DFT results

With PET-OMAD-S (machine-learned potential), we obtain for trigonal Ga3Al2BAs6 (P3m1) a lowest optical phonon at the zone centre (negative if imaginary) of 38.44 cm⁻¹.

Calculations on rhombohedral Ga3Al2As4Sb (R3m) with GFN1-xTB (tight binding) yield a lowest optical phonon at the zone centre (negative if imaginary) of 22.64 cm⁻¹.

With r2SCAN, we obtain for monoclinic K2Li2ThO4 (C2/m) (-2.25% biaxial strain in the (001) plane, other dimensions held) a lowest optical phonon at the zone centre (negative if imaginary) of 86.07 cm⁻¹, a mean electronic relative permittivity of 3.058 and a long-wavelength refractive index (mean over directions) of 1.749.

Calculations on monoclinic VSnSSe3 (Cm) with r2SCAN+D3(BJ) (remark: doubtful: the cells may differ in a second way, such as a distortion that only some of them made, so their differences needn't come from the stated change) yield a lowest optical phonon at the zone centre (negative if imaginary) of 24.99 cm⁻¹.

Calculations on tetragonal HfPt2Au (I4/mmm) (+1% biaxial strain in the (001) plane) with PET-MAD-S 1.6 (machine-learned potential) yield a lowest optical phonon at the zone centre (negative if imaginary) of 109.6 cm⁻¹.

Calculations on CsKSe (F-43m) with PBEsol yield a lowest optical phonon at the zone centre (negative if imaginary) of 85.34 cm⁻¹, a mean electronic relative permittivity of 3.536, a long-wavelength refractive index (mean over directions) of 1.880 and a birefringence (extraordinary less ordinary index) of 0.000.

Calculations on rhombohedral Hg3Mg2Te5 (R-3m) with PET-OMAD-S (machine-learned potential) yield a lowest optical phonon at the zone centre (negative if imaginary) of -26.47 cm⁻¹.

With PET-OMat-S (machine-learned potential), we obtain for 4H-SiC (P63mc) (+3% shear strain between [0001] and [1-100]) a lowest optical phonon at the zone centre (negative if imaginary) of 191.0 cm⁻¹.

With r2SCAN, we obtain for chalcopyrite silver aluminium telluride (+1.6% biaxial strain in the (110) plane) a lowest optical phonon at the zone centre (negative if imaginary) of 32.99 cm⁻¹, a mean electronic relative permittivity of 7.596 and a long-wavelength refractive index (mean over directions) of 2.756.

Calculations on tetragonal Rh2Cu3 (I4/mmm) (at 8 GPa) with PBEsol yield a lowest optical phonon at the zone centre (negative if imaginary) of 105.2 cm⁻¹.

With rev-vdW-DF2, we obtain for Pb4CGe3 (P-4m2) (-1.5% biaxial strain in the (001) plane) a lowest optical phonon at the zone centre (negative if imaginary) of 20.02 cm⁻¹.

Experimentally, unstrained Cu2ZnSnS4 (I-42m) has a thermal conductivity of 3 W/(m K) (300 K, measured total conductivity of a poor electrical conductor). With PBEsol, we obtain for tetragonal copper zinc tin sulfide (Cu2ZnSnS4) (I-42m) (-1.5% uniaxial strain along [100]) a lowest optical phonon at the zone centre (negative if imaginary) of 72.25 cm⁻¹, a mean lattice thermal conductivity at 300 K of 12.91 W/(m K), a lattice thermal conductivity across the c axis at 300 K of 13.50 W/(m K), a lattice thermal conductivity along the c axis at 300 K of 11.73 W/(m K) and a mean lattice thermal conductivity at 300 K with a single isotope of each element of 13.19 W/(m K).

Calculations on trigonal MgLaNi2Bi2 (P-3m1) with r2SCAN yield a lowest optical phonon at the zone centre (negative if imaginary) of 54.30 cm⁻¹.

Calculations on NiPdIn4 (P4/mmm) with PBEsol yield a lowest optical phonon at the zone centre (negative if imaginary) of 81.82 cm⁻¹.

Experiment gives AlP (cubic, F-43m) a thermal conductivity of 92 W/(m K). Experiment gives AlP (zincblende, F-43m) a thermal conductivity of 90 W/(m K) (298 K). With PBEsol, we obtain for AlP (P42/mnm) a lowest optical phonon at the zone centre (negative if imaginary) of 40.84 cm⁻¹, a mean lattice thermal conductivity at 300 K of 37.80 W/(m K), a lattice thermal conductivity across the c axis at 300 K of 32.79 W/(m K), a lattice thermal conductivity along the c axis at 300 K of 47.83 W/(m K) and a mean lattice thermal conductivity at 300 K with a single isotope of each element of 37.80 W/(m K).

Calculations on tetragonal Ga4PN2Sb (P-4m2) with LDA yield a lowest optical phonon at the zone centre (negative if imaginary) of 45.46 cm⁻¹.